{"formula": "zinc-blende InP", "sg": "F-43m", "case": "Sn–S defect pair (Sn_In–S_P)", "xc": "HSE06", "E_b for Fermi level at the valence band maximum (positive = bound) [eV]": -0.57, "E_b for Fermi level in the middle of the gap (positive = bound) [eV]": -0.57, "E_b for Fermi level at the conduction band minimum (positive = bound) [eV]": -0.08, "E_b for neutral defects (positive = bound) [eV]": -0.08}
{"formula": "ordered Ga0.2In0.8P0.4As0.6", "sg": "Imm2", "xc": "evGW@r2SCAN", "calculated bandgap [eV]": 0.9}
{"formula": "CaSO4", "sg": "P6222", "case": "electrons", "xc": "r2SCAN with spin–orbit coupling", "peak thermoelectric power factor per relaxation time at 300 K [×10¹⁰ W/(m K² s)]": 3.3, "peak thermoelectric power factor per relaxation time at 600 K [×10¹⁰ W/(m K² s)]": 9.0, "peak thermoelectric power factor per relaxation time at 900 K [×10¹⁰ W/(m K² s)]": 16}
{"formula": "Mn2Al", "sg": "Cmcm", "xc": "r²SCAN", "orbital-resolved DOS at E_F for Mn 3d (eV⁻¹ per Mn atom)": 0.76, "orbital-resolved DOS at E_F for Al 3p (eV⁻¹ per Al atom)": 0.27}
{"formula": "AsPSc4Te2", "sg": "P2/m", "xc": "r²SCAN", "elastic constant C44 [GPa]": 63.5, "elastic constant C55 [GPa]": 62.7, "elastic constant C66 [GPa]": 55.1, "elastic constant C15 [GPa]": -15.7, "elastic constant C25 [GPa]": 16.1, "elastic constant C35 [GPa]": 0.0}
{"formula": "Ge3PdSr", "sg": "I4mm", "xc": "LDA", "atomic volume [A^3/atom]": 20}
{"formula": "AuCu3Pd4", "sg": "Pmma", "xc": "r²SCAN", "plasma frequency [eV]": 4.83, "Fermi-surface rms average of v_F [×10⁵ m/s]": 4.95, "figure of merit ρ_0λ [×10⁻¹⁶ Ω m²]": 12.3, "minimum plasma frequency [eV]": 4.27, "largest principal value of ω_p [eV]": 5.33, "ρ × λ (best axis) [×10⁻¹⁶ Ω m²]": 8.92}
{"formula": "CrLa2S6Sc", "sg": "P2_1/c", "xc": "r²SCAN", "energy above hull (E_hull) [meV per atom]": 13, "E_coh per atom [eV atom⁻¹]": 5.39, "mass density [g/cm3]": 4.35}
{"formula": "S3SnTl2", "sg": "Pnma", "measured": "S3SnTl2 (C2/m): volume = 27.15 Å³/atom (diffraction)", "xc": "r2SCAN+rVV10", "atomic volume [A^3/atom]": 28}
{"formula": "F3OW", "sg": "P2_12_12_1", "xc": "r2SCAN+U", "AFM ordering temperature (T_N) [K]": 61, "magnetic ordering temperature in the mean-field approximation [K]": 169, "asymptotic Curie temperature [K]": 142, "magnon bandwidth W [meV]": 167, "fastest spin-wave speed [km/s]": 10, "minimum spin-wave velocity [km/s]": 2.7}
{"formula": "Y2CoPt3Ge4", "sg": "P-4m2", "xc": "r²SCAN", "N(E_F) [per eV per atom]": 0.44}
{"formula": "LaMn3O9Sr2", "sg": "C2/c", "xc": "HSE06", "calculated lowest direct bandgap [eV]": 0.96}
{"formula": "lacunar spinel GaV4Se8", "sg": "F-43m", "xc": "r²SCAN", "plasma frequency [eV]": 0.25, "Fermi-surface rms average of v_F [×10⁵ m/s]": 1.19, "figure of merit ρ_0λ [×10⁻¹⁶ Ω m²]": 971, "current spin polarization [%]": -100}
{"formula": "a-Si73H27 (density 1.914 g/cm³)", "xc": "r2SCAN with HSE06's shift", "remark": "a learned potential made the glass; this method failed a lab check: refractive index", "n (λ = 633 nm)": 3.382}
{"formula": "Fm-3m LiF (100)/P-42_1m BaTe3 (001)", "xc": "r2SCAN+rVV10", "separation work [J m-2]": 0.145, "minimum atom–atom distance between film and substrate [Å]": 3.10, "interface dipole [eV]": -0.325}
{"formula": "NiPdZn2As2", "sg": "P-4m2", "case": "-1.5% uniaxial strain along [100]", "xc": "r²SCAN", "atomic volume [A^3/atom]": 16}
{"formula": "C15 Be2Ta", "xc": "r²SCAN", "enthalpy of formation [eV atom⁻¹]": -0.2}
{"formula": "ordered TiPdIn0.5Ga0.5", "sg": "P-6m2", "case": "neutral In vacancy defect (Vac_In), relative to the pure elements, supercell of 36 atoms", "xc": "PBEsol", "defect formation enthalpy ΔH_f [eV]": 1.3}
{"formula": "Cd3ZnS2Te2", "sg": "P3m1", "case": "(11-20) surface, 10.7 Å film", "xc": "PBEsol+D3(BJ)", "surface EA [eV]": 4.2}
{"formula": "ordered SrAu2In0.5Al1.5", "sg": "P-4m2", "xc": "r²SCAN", "bulk resistivity times mean free path along the axis where the product is largest [×10⁻¹⁶ Ω m²]": 36.8}
{"formula": "CsGaHO10P3", "sg": "P2/c", "xc": "r²SCAN", "mean Bader basin volume V_Bader of Cs [Å³]": 37.2, "mean Bader basin volume V_Bader of Ga [Å³]": 6.6, "mean Bader basin volume V_Bader of H [Å³]": 1.1, "mean Bader basin volume V_Bader of P [Å³]": 2.8, "mean Bader basin volume V_Bader of O [Å³]": 16.5}
{"formula": "ordered BeSn0.5Ge0.5P2", "sg": "I-4", "case": "p-type transport", "xc": "r2SCAN with spin–orbit coupling", "peak thermoelectric power factor per relaxation time at 300 K for a thermopower magnitude of 100 μV/K or more [×10¹⁰ W/(m K² s)]": 10}
{"formula": "ZnIn5", "sg": "C2/m", "xc": "r²SCAN", "bulk resistivity times mean free path along the axis where the product is largest [×10⁻¹⁶ Ω m²]": 8.81}
{"formula": "AlHf4Pd", "sg": "I422", "xc": "r²SCAN", "CIE 1976 lightness": 80, "a* value": 1, "CIE 1976 b* coordinate": 6, "metric chroma C*_ab": 6}
{"formula": "bilayer with WTeS on top of PtTe2", "xc": "HSE06 with r2SCAN's spin-orbit shift", "calculated E_g(bottom layer) [eV]": 0.646, "calculated E_g(top layer) [eV]": 1.65}
{"formula": "ordered Zr0.125Ti0.875N", "sg": "Fm-3m", "case": "single aluminum impurity atom", "xc": "r²SCAN", "remark": "it replaces Zr; with a chemical potential of -2.88 eV for the replaced atom", "enthalpy of dissolution of the solute from its elemental form [eV]": -1.69}
{"formula": "Cs2O6PuSr2", "sg": "C2/m", "xc": "r²SCAN", "energy above hull (E_hull) [meV per atom]": 27, "E_coh per atom [eV atom⁻¹]": 4.91, "mass density [g/cm3]": 5.53, "ΔE_f with SOC [eV atom⁻¹]": -2.662}
{"formula": "MgSe3Zn2", "sg": "Cc", "xc": "GW (G0W0@r2SCAN)", "calculated lowest direct bandgap [eV]": 3.26, "quasiparticle weight at the valence band maximum": 0.78, "renormalisation factor Z at the conduction-band minimum": 0.81, "calculated fundamental gap including spin–orbit effects [eV]": 3.14, "calculated min. direct gap (incl. SOC) [eV]": 3.14}
{"formula": "ScNi5P2", "sg": "Immm", "xc": "r²SCAN", "elastic constant C44 [GPa]": 53.9, "elastic constant C55 [GPa]": 97.3, "elastic constant C66 [GPa]": 81.2}
{"formula": "O6Pb2WZn", "sg": "I4/m", "xc": "r²SCAN", "mass density [g/cm3]": 9.839, "mean NN distance [Å]": 2.085, "lattice parameter a [Å]": 5.616, "lattice constant c [Å]": 8.130, "average distance from the Pb site to its 12 nearest neighbors [Å]": 2.839}
{"formula": "KLuTe2", "sg": "R-3m", "xc": "r2SCAN+D3(BJ)", "remark": "doubtful: it includes the strain energy of another functional's geometry", "enthalpy of formation [eV atom⁻¹]": -1.6}
{"formula": "InAs0.625P0.25Sb0.125/HgZnTe (Hg fraction 0.3125) heterojunction grown on GaSb(110)", "xc": "HSE06 with spin–orbit coupling", "ΔE_v (first layer relative to the second layer) [eV]": -0.136, "calculated E_g(first layer) [eV]": 0.309, "calculated E_g(second layer) [eV]": 1.123}